First-principles data

Compound	Space group	System	Functional	Remark	Result	experiment
Ta6PtSb	Pm-3	-	DFT-r2SCAN	-	reflectance (450 nm) 53 %; reflectance (550 nm) 64 %; reflectance (633 nm) 64 %; reflectance (650 nm) 64 %	-
MgAg2GeO4	I-4	-	an optimally tuned hybrid (PBE-based)	-	tuned share of exact exchange at short range 41.3 %; spread of the Wannier function that it's tuned on 0.75 Å²	-
rutile molybdenum dioxide	-	+0.75% isotropic strain within the (110) plane	PBEsol+DMFT	-	largest lasting moment of a d shell in the paramagnet 2.000 μB; largest instantaneous moment of a d shell 2.390 μB	-
Pb2K2Se2S	C2/m	-	r2SCAN+rVV10 shifted to the HSE06 gap	-	calculated onset above band gap 0.67 eV; onset of direct absorption at 10 per μm 2.27 eV; efficiency of an ideal solar cell 0.5 μm thick by direct absorption 17.2 %	-
SnMg2Se4(121) slab	Pnma	terminated by Se (out of 3 Se), with 2 Se (out of 3 Se) and Se beneath, from the bulk band edges	DFT-HSE06	-	surface ionization energy 6.74 eV	-
Sr3MgZn8	R3m	-	DFT-r2SCAN	-	absorption of a small sphere in water (400 to 700 nm) 15 μm²/μm³; absorption of a small sphere in water (700 to 1350 nm) 3.3 μm²/μm³	-
calcium ferrite-type CaAl2O4	Pnma	-	DFT-r2SCAN	-	volume 9.4 Å³ per atom	CaAl2O4 (P21/c): volume 12.76 Å³/atom (diffraction)
Nb4Mn6MgO18	P3	-	r2SCAN+U	-	effective density of valence states at 300 K 2.9e+20 per cm³; distance to the next valence band of its spin 0.00 eV; distance to the valence top of the other spin 0.12 eV	-
NbTiF6	Fm-3m	-	DFT-r2SCAN	doubtful: a missing or small moment may come from starting with too little spin, or none	magnetic moment 0.14 μB per atom	-
RbBa2BiO	P4/mmm	-	r2SCAN+rVV10	-	energy above hull 40 meV/atom; cohesive energy 3.79 eV/atom; density 6.05 g/cm³; formation energy with spin-orbit coupling -1.639 eV/atom	-
GeS (100) on top of MnO2 (101)	-	-	r2SCAN+rVV10 with HSE06 band edges	-	valence offset (film less substrate) 1.41 eV; conduction offset (film less substrate) 1.32 eV	-
CsCl-type CsBr	Pm-3m	-	revTPSS	-	formation energy -1.86 eV per atom	formation enthalpy -94.3 kcal/mol (CsCl type, 298 K)